DFT results

We ran DFT (PBEsol) on sodium phosphanide (Imm2) (remark: without LO-TO splitting) and found that its highest Γ-point phonon frequency is 2249 1/cm.
We ran MACE-MPA-0 (machine-learned potential) on BaPdO3 (P63mc) (remark: without LO-TO splitting) and found that its highest Γ-point phonon frequency is 553 1/cm.
When SrPtO3 (Imma) (-2% biaxial strain in the (100) plane) is calculated with hybrid DFT (HSE06) (remark: without LO-TO splitting), the highest Γ-point phonon frequency is 757 1/cm.
We ran MACE-MPA-0 (machine-learned potential) on Sr2CuAuIn4 (Amm2) (remark: without LO-TO splitting) and found that its highest Γ-point phonon frequency is 130 1/cm.
Measurements on MoS2 (P63/mmc) find a highest zone-centre phonon of 470 cm⁻¹ (300 K, infrared reflectivity). When moly disulfide (P-6m2) is calculated with r2SCAN+rVV10 (remark: without LO-TO splitting), the highest Γ-point phonon frequency is 471 1/cm.
We ran DFT (r2SCAN) on Y2C3N6 (C2/m) (remark: without LO-TO splitting) and found that its highest Γ-point phonon frequency is 2105 1/cm.
When CoPt2Cu (P4/mmm) is calculated with EAM (force field) (remark: without LO-TO splitting), the highest Γ-point phonon frequency is 245 1/cm.
When BaYCuFeO5 (alloy, P4/mmm) is measured, the highest zone-centre phonon is 675 cm⁻¹ (300 K, Raman). When BaYCuFeO5 (P4mm) is calculated with r2SCAN+U (remark: without LO-TO splitting), the highest Γ-point phonon frequency is 630 1/cm.
We ran DFT (r2SCAN) on Sr2RhRuO8 (P1) (remark: without LO-TO splitting) and found that its highest Γ-point phonon frequency is 785 1/cm.
When BaTiO3 (R3m) is measured, the highest zone-centre phonon is 522 cm⁻¹ (single crystal, Raman scattering). When rhombohedral BaTiO3 (R3m) is calculated with DFT (PBEsol) (remark: without LO-TO splitting), the highest Γ-point phonon frequency is 517 1/cm.
When MnV(PO4)2F2 (P-1) is calculated with r2SCAN+U (remark: without LO-TO splitting), the highest Γ-point phonon frequency is 1121 1/cm.
We ran DFT (r2SCAN) on Ba7SiO4(BO3)3Br (P63mc) (remark: has imaginary modes; without LO-TO splitting) and found that its highest Γ-point phonon frequency is 1286 1/cm.
We ran DFT (PBEsol) on ordered InAs0.625Sb0.375 (R3m) (remark: without LO-TO splitting) and found that its highest Γ-point phonon frequency is 211 1/cm.
When FePtF6 (R-3) is calculated with DFT (r2SCAN) (remark: without LO-TO splitting), the highest Γ-point phonon frequency is 514 1/cm.
We ran r2SCAN+rVV10 on MgCd2Te3 (Cc) (remark: without LO-TO splitting) and found that its highest Γ-point phonon frequency is 259 1/cm.
We ran PET-MAD-S 1.6 (machine-learned potential) on CdSn2Se2Te (P3m1) (-1.5% biaxial strain in the (0001) plane) (remark: without LO-TO splitting) and found that its highest Γ-point phonon frequency is 157 1/cm.
We ran DFT (r2SCAN) on AuBiOSe (Cmme) (on the lattice of AuBiOS) (remark: without LO-TO splitting) and found that its highest Γ-point phonon frequency is 421 1/cm.
We ran SevenNet-l3i5 (machine-learned potential) on Rb5AuO2Te (P4/mmm) (remark: without LO-TO splitting) and found that its highest Γ-point phonon frequency is 541 1/cm.
We ran DFT-LDA on HfTiMnIr (P4mm) (remark: without LO-TO splitting) and found that its highest Γ-point phonon frequency is 339 1/cm.
We ran GFN1-xTB (tight binding) on WHfMo2S8 (P-6m2) (remark: doubtful: it relaxed to a cell whose proportions differ from the given one's by over 8%; without LO-TO splitting) and found that its highest Γ-point phonon frequency is 417 1/cm.
We ran DFT (r2SCAN) on ScHf4N4 (I4/m) (remark: without LO-TO splitting) and found that its highest Γ-point phonon frequency is 542 1/cm.
When BaMn2Bi2 (I4/mmm) is calculated with r2SCAN+rVV10 (remark: without LO-TO splitting), the highest Γ-point phonon frequency is 188 1/cm.
We ran MACE-MPA-0 (machine-learned potential) on Mg3Sn3Zn2O8 (P4mm) (remark: without LO-TO splitting) and found that its highest Γ-point phonon frequency is 561 1/cm.
When cesium hexabromotungstate(V) (R-3m) ((0001) in-plane biaxial strain of +4.5%) is calculated with DFT (r2SCAN) (remark: without LO-TO splitting), the highest Γ-point phonon frequency is 227 1/cm.